First-principles data

When NbN (Fm-3m) is measured, the shear modulus is 165 GPa (Voigt average of elastic constants measured by neutron scattering), the Young's modulus is 400 GPa (sound velocity), the Poisson's ratio is 0.26 (sound velocity), the C11 is 608 GPa (295 K, neutron scattering) and the C12 is 134 GPa (295 K, neutron scattering).
Q: What does r2SCANh give for NbN (Fm-3m)?
A: The modulus of elasticity in shear (isotropic) is 137 GPa, the effective isotropic Young modulus Y is 362 GPa, the polycrystalline Poisson's ratio ν is 0.321, the stiffness matrix element C11 is 715 GPa, the stiffness matrix element C12 is 148 GPa and the stiffness matrix element C13 is 148 GPa.

Task: estimate the r2SCAN+rVV10 result for monoclinic Tc2Br3F3 (No. 13).
Answer: avg. Bader charge (Tc) 1.45 e, avg. Bader charge (Br) -0.31 e and avg. Bader charge (F) -0.65 e

Task: estimate the r2SCAN+rVV10 result for monoclinic PdGeS3 (No. 12).
Answer: vibrational free energy F_vib at T = 50 K 43 meV/atom, vibrational free energy F_vib at T = 100 K 40 meV/atom, vibrational free energy F_vib at T = 200 K 25 meV/atom, vibrational free energy F_vib at T = 298 K 1 meV/atom, vibrational free energy F_vib at T = 600 K -115 meV/atom and vibrational free energy F_vib at T = 1000 K -326 meV/atom

Task: estimate the PBEsol+SOC result for orthorhombic YURh4B4C2 (No. 65).
Answer: net magnetic moment μ 0.1 μB per atom

Task: estimate the HSE06+SOC result for tetragonal MgCdSi2As4 (No. 82).
Answer: Seebeck coefficient at zero doping and T = 900 K -349 uV/K

Q: What does DFT (LDA) give for half-Heusler TiCoAs (No. 216)?
A: The atomic volume is 14 Å3/atom.

Task: estimate the r2SCAN with HSE06 band edges result for the Va_O defect in K2NiF4-type Ba2ZrO4 (4e position (0, 0, 0.16), grown under conditions most conducive to this defect) (remark: further charges may be stable).
Answer: formation energy in the +2 charge state with the Fermi level at the valence band maximum -6.18 eV, formation energy in the +1 charge state with the Fermi level at the valence band maximum -3.23 eV and formation energy in the 0 charge state with the Fermi level at the valence band maximum 0.95 eV

Task: estimate the r2SCAN+rVV10 result for CsK2At3 (P-3m1).
Answer: ΔHf -1.5 eV per atom

Task: estimate the DFT-PBEsol result for monoclinic Zn2Si2As3Sb (No. 5).
Answer: a 12.48 Å, unit-cell parameter b 5.695 Å, lattice parameter c 5.721 Å, ρ 4.872 g/cm3, mean nearest-neighbour (NN) spacing 2.414 Å and conventional unit-cell parameter β 116.6 °

Task: estimate the DFT-r2SCAN result for beta-yttrium(III) fluoride (101) (outermost layer F, subsurface F, from the bulk band edges).
Answer: surface electron affinity (EA) 1.1 eV

Q: What does DFT-r2SCAN give for SnGeTe2 (P21/m)?
A: The ρ is 6.11 g/cm3, the energy above the convex hull of competing phases is 45 meV/atom and the cohesive energy (E_coh) is 3.03 eV per atom.

Task: estimate the r2SCAN+rVV10 result for monoclinic Al2HfS5 (No. 12).
Answer: ρ 3.98 g/cm3, energy above the convex hull of competing phases 37 meV/atom and cohesive energy (E_coh) 5.12 eV per atom

Q: What does DFT-r2SCAN give for tetragonal ScTi3Rh12 (No. 123)?
A: The mean Bader basin volume V_Bader of Sc is 9.2 Å3, the mean Bader basin volume V_Bader of Ti is 8.9 Å3 and the mean Bader basin volume V_Bader of Rh is 15.9 Å3.

Task: estimate the r2SCAN+D3(BJ) result for triclinic C26H26Br2N2O3 (No. 2) (remark: doubtful).
Answer: mh* (harmonic average over directions) 2.501 m₀

Q: What does r2SCAN+rVV10 give for hexagonal K3Ru2Br9 (No. 176)?
A: The mean Bader basin volume V_Bader of K is 22.1 Å3, the mean Bader basin volume V_Bader of Ru is 14.1 Å3 and the mean Bader basin volume V_Bader of Br is 34.1 Å3.

Q: What does G0W0+BSE give for Mg2PN3 (Cmc21)?
A: The electron–hole binding energy of the lowest direct excitonic state is 0.735 eV and the n(589 nm) with excitonic effects is 2.046.